Calculations on PdSeCl [C2/m] with r2SCAN+rVV10, harmonic yield an ω_upper/ω_lower of the lowest phonon gap (r2SCAN, 1 if none) of 1.29, an E_ZPE (r2SCAN) of 31.2 meV per atom, a S_vib(298 K, r2SCAN) of 105.3 J/(mol K) and a C_v (r2SCAN, harmonic, T = 298 K) of 70.2 J/(mol K). With r2SCAN+rVV10, harmonic, we obtain for 2H-tungsten(IV) sulfide (WS2) an ω_upper/ω_lower of the lowest phonon gap (r2SCAN, 1 if none) of 1.58, an E_ZPE (r2SCAN) of 53.0 meV per atom and a S_vib(298 K, r2SCAN) of 66.9 J/(mol K). As measured, it has a standard entropy of 67.8 J/(mol K) (298.15 K, evaluated compilation). With r2SCAN+rVV10, harmonic, we obtain for Fr₂Ba₂AsP [P4mm] (element: Ba) an ω_upper/ω_lower of the lowest phonon gap (r2SCAN, 1 if none) of 1.14, an E_ZPE (r2SCAN) of 15.4 meV per atom, a S_vib(298 K, r2SCAN) of 328.2 J/(mol K), a C_v (r2SCAN, harmonic, T = 298 K) of 147.0 J/(mol K) and a Ba phonon band center from r2SCAN of 79 cm-1. With r2SCAN, harmonic, we obtain for Ca2Al2(B2O5)(BO3)2 [P-1] an ω_upper/ω_lower of the lowest phonon gap (r2SCAN, 1 if none) of 1.01, an E_ZPE (r2SCAN) of 104.3 meV per atom and a S_vib(298 K, r2SCAN) of 251 J/(mol K). With r2SCAN+rVV10, harmonic, we obtain for Cs₂PoI₆ [Fm3̄m] (element: Cs) an ω_upper/ω_lower of the lowest phonon gap (r2SCAN, 1 if none) of 1.65, an E_ZPE (r2SCAN) of 11.5 meV per atom, a S_vib(298 K, r2SCAN) of 539.1 J/(mol K), a Cs phonon band center from r2SCAN of 38 cm-1 and a cesium mean force constant ⟨F⟩ calculated with r2SCAN of 12 N/m. Calculations on Ba₂CaBr₆ [P6̄2m] with r2SCAN+rVV10, harmonic yield an ω_upper/ω_lower of the lowest phonon gap (r2SCAN, 1 if none) of 1, an E_ZPE (r2SCAN) of 18.1 meV per atom, a S_vib(298 K, r2SCAN) of 414.9 J/(mol K) and a C_v (r2SCAN, harmonic, T = 298 K) of 219.6 J/(mol K). With r2SCAN+rVV10, harmonic, we obtain for InNbF₆ [R3̄] an ω_upper/ω_lower of the lowest phonon gap (r2SCAN, 1 if none) of 1.08, an E_ZPE (r2SCAN) of 46.5 meV per atom and a S_vib(298 K, r2SCAN) of 268.0 J/(mol K). Calculations on ReGaGe [I4mm] with r2SCAN, harmonic yield an ω_upper/ω_lower of the lowest phonon gap (r2SCAN, 1 if none) of 1, a maximum phonon energy ħω_max (r²SCAN) of 285 cm-1, a lowest zone-center optical phonon frequency from r2SCAN (imaginary modes shown as negative) of 162 cm-1, a C_v (r2SCAN, harmonic, T = 298 K) of 70.2 J/(mol K), a Ge phonon band center from r2SCAN of 199 cm-1 and an RMS displacement of Ge along one axis at 298 K (r2SCAN) of 0.06 Å. Calculations on cotunnite-type CaCl2 [Pnma] with r2SCAN, harmonic yield an ω_upper/ω_lower of the lowest phonon gap (r2SCAN, 1 if none) of 1, an E_ZPE (r2SCAN) of 29.1 meV per atom, a S_vib(298 K, r2SCAN) of 104.1 J/(mol K) and a C_v (r2SCAN, harmonic, T = 298 K) of 71.1 J/(mol K). Experimentally, CaCl2 (Pnnm) has a standard entropy of 104.6 J/(mol K) and a heat capacity of 72.63 J/(mol K) (298 K). Calculations on CsNaTe [P4/nmm] (element: Na) with r2SCAN+rVV10, harmonic yield an ω_upper/ω_lower of the lowest phonon gap (r2SCAN, 1 if none) of 1.34, an E_ZPE (r2SCAN) of 17.1 meV per atom, a S_vib(298 K, r2SCAN) of 148.2 J/(mol K), a Na phonon band center from r2SCAN of 151 cm-1, a sodium mean force constant ⟨F⟩ calculated with r2SCAN of 32 N/m and an RMS displacement of Na along one axis at 0 K (r2SCAN) of 0.0737 Å. Calculations on Ba₂HfTiO₆ [Fm3̄m] with r2SCAN, harmonic yield an ω_upper/ω_lower of the lowest phonon gap (r2SCAN, 1 if none) of 1.34, an E_ZPE (r2SCAN) of 55.1 meV per atom and a S_vib(298 K, r2SCAN) of 233 J/(mol K). With r2SCAN+D4, harmonic, we obtain for Li₆AcSb₃ [R3̄m] an ω_upper/ω_lower of the lowest phonon gap (r2SCAN, 1 if none) of 1.14, an E_ZPE (r2SCAN) of 38.6 meV per atom, a S_vib(298 K, r2SCAN) of 312 J/(mol K) and a C_v (r2SCAN, harmonic, T = 298 K) of 225 J/(mol K). With r2SCAN+rVV10, harmonic, we obtain for Ca4SeS3 [Cmmm] an ω_upper/ω_lower of the lowest phonon gap (r2SCAN, 1 if none) of 1, an E_ZPE (r2SCAN) of 35.6 meV per atom and a S_vib(298 K, r2SCAN) of 233.6 J/(mol K). With r2SCAN, harmonic, we obtain for NaBiTe₂ [R3̄m] (element: Na) an ω_upper/ω_lower of the lowest phonon gap (r2SCAN, 1 if none) of 1, an E_ZPE (r2SCAN) of 16.5 meV per atom, a S_vib(298 K, r2SCAN) of 194.4 J/(mol K), a Na phonon band center from r2SCAN of 120 cm-1, a sodium mean force constant ⟨F⟩ calculated with r2SCAN of 20 N/m and an RMS displacement of Na along one axis at 0 K (r2SCAN) of 0.0808 Å. With r2SCAN, harmonic, we obtain for LiSrSb [P6₃/mmc] (element: Sr) an ω_upper/ω_lower of the lowest phonon gap (r2SCAN, 1 if none) of 1.29, an E_ZPE (r2SCAN) of 30.7 meV per atom, a S_vib(298 K, r2SCAN) of 111.6 J/(mol K), a C_v (r2SCAN, harmonic, T = 298 K) of 69.6 J/(mol K) and a Sr phonon band center from r2SCAN of 97 cm-1. With r2SCAN, harmonic, we obtain for LaPtGe [P6̄m2] an ω_upper/ω_lower of the lowest phonon gap (r2SCAN, 1 if none) of 1.56, an E_ZPE (r2SCAN) of 19.9 meV per atom and a S_vib(298 K, r2SCAN) of 134.4 J/(mol K).